DFT results

| Crystal | Space group | System | Theory | Remark | Result | experiment |
|---|---|---|---|---|---|---|
| trigonal Co₂Mn | P3̄m1, No. 164 | - | r2SCAN | - | mean Bader charge (Mn) 0.38 e; mean Bader charge (Co) -0.19 e | - |
| FeP3 | Im-3 | - | r2SCAN | - | computed band gap 0.00 eV | - |
| amorphous Si29B27Al25Ge19 oxide | - | - | r²SCAN+rVV10 | a learned potential made the glass | electronic dielectric constant 2.42; static dielectric constant 5.26 | - |
| monoclinic N₂SiSr | P2₁/c, No. 14 | - | HSE06 | - | computed band gap 4.07 eV | band gap = 4.2 eV (powder, diffuse reflectance) |
| Ti2Cr2N3 | I4/mmm | +2.25% shear strain between [110] and [001] | r2SCAN | - | mean distance to the nearest neighbour 1.987 Å; shortest distance from Cr to its first shell of neighbours 1.988 Å; longest distance from Cr to its first shell of neighbours 2.065 Å | - |
| marcasite FeS₂ | - | - | r²SCAN+SOC | The undoped crystal's own electrons and holes change the coefficient by 10 μV/K or more up to 10¹⁸ per cm³ at 900 K, and the second set's often at heavier doping and lower temperature too. Those values hang on the gap, and on giving electrons and holes the same relaxation time. r2SCAN usually makes a gap too narrow. HSE06 gives these bands a gap of 2.23 eV | undoped Seebeck coefficient (900 K) -191 μV/K | - |
| orthorhombic Ca₂Ge₅Ir₃ | Ibam, No. 72 | - | r2SCAN | - | resistivity times mean free path along worst axis 30.6 ×10⁻¹⁶ Ω m² | - |
| VMn2Fe5 | I4/mmm | - | r2SCAN | - | permittivity at 633 nm (ε1) -0.22; permittivity at 633 nm (ε2) 24 | - |
| Mn10FeCo | Cmmm | 2 + 2 superlattice | r2SCAN | doubtful: it relaxed to a cell whose proportions differ from the given one's by over 8% | density of states within about 0.4 eV of the Fermi level 0.774 states/eV per atom; spin polarisation near the Fermi level -14.69 %; largest spin moment on one atom 3.733 μB | - |
| monoclinic Cs₂Se₃V | C2/m, No. 12 | - | r²SCAN+rVV10 | - | density 4.20 g/cm³; energy above competing phases 14 meV/atom; cohesive energy 3.72 eV/atom | - |
| dolomite (C₂CaMgO₆) | - | - | r²SCANh | - | isotropic shear modulus 48.6 GPa; isotropic Young's modulus 126 GPa; isotropic Poisson's ratio 0.292; elastic constant C11 216 GPa; elastic constant C12 72.8 GPa; elastic constant C13 63.2 GPa | shear modulus = 45 GPa (dolomite), Young's modulus = 116.6 GPa (dolomite), Poisson's ratio = 0.293 (295 K, Voigt-Reuss-Hill average of measured elastic constants), C11 = 205 GPa (dolomite), C12 = 71 GPa (ultrasonic), C13 = 57.4 GPa (ultrasonic) |
| orthorhombic CuSn₂Sr | Cmcm, No. 63 | - | r2SCAN | - | shear modulus 30 GPa; Young's modulus 75 GPa | - |
| orthorhombic InPt₃Sb₂Y₃(021) surface | Imm2, No. 44 | - | r2SCAN | - | surface energy 1.27 J/m² | - |
| Pnnm RuP₂(101)/I4/mmm SnF₄(001) | - | - | r²SCAN+rVV10 | - | work of separation 0.522 J/m²; shortest distance across 2.31 Å; interface dipole -2.07 eV | - |
| Ba2ZnGa3 | Cm | - | r2SCAN | - | states at the Fermi level 0.51 per eV per atom | - |
| monoclinic GePdS₃ | C2/m, No. 12 | - | r²SCAN+rVV10 | - | energy above hull 0.0 meV/atom; cohesive energy 3.98 eV/atom; density 4.27 g/cm³ | GePdS3 (monoclinic): density = 4.298 g/cm³ (X-ray density) |
| I4/mmm ZrAl₃(001)/F4̄3m BeTe(100) | - | - | r²SCAN+rVV10 | - | shortest distance across 2.65 Å; interface dipole -1.01 eV | - |
| tetragonal Cu₂F₈NaPr | I422, No. 97 | - | r2SCAN | 4f levels left out | computed least direct gap 2.46 eV | - |
| trigonal As₂Te₃ | P3̄c1, No. 165 | - | r²SCAN+rVV10 | - | exfoliation energy 17.7 meV/Å² | - |
| perovskite GeO₃Sr | - | - | LAK | - | bulk modulus 185 GPa | bulk modulus = 203 GPa (powder, synchrotron X-ray diffraction at 22-55 GPa) |
| hexagonal CFO₃RbSr | P6̄m2, No. 187 | positive charge carriers (holes) | r²SCAN+SOC | - | Seebeck coefficient at 300 K (doping 1e+18 per cm³) 664 μV/K; Seebeck coefficient at 300 K (doping 1e+19 per cm³) 466 μV/K; Seebeck coefficient at 300 K (doping 1e+20 per cm³) 267 μV/K; Seebeck coefficient at 300 K (doping 1e+21 per cm³) 81 μV/K | - |
| orthorhombic CaLa₃O₄Se₃(100) surface | Amm2, No. 38 | terminated by half a plane of LaOSe over LaO | r2SCAN | - | outer atoms move out from slab middle (O) -0.07 Å; outer atoms move out from slab middle (La) -0.24 Å; outer atoms move out from slab middle (Se) 0.10 Å | - |
| C2/c GdNbO₄(010) with a Fm3̄m Cs₂PbCl₆(100) overlayer | - | - | r²SCAN+rVV10 with HSE06 band edges | 4f levels left out | valence offset (film less substrate) 0.349 eV; conduction offset (film less substrate) -2.42 eV | - |
| TiPd6Sb | P4/mmm | - | r2SCAN | - | resistivity times mean free path along worst axis 29.3 ×10⁻¹⁶ Ω m² | - |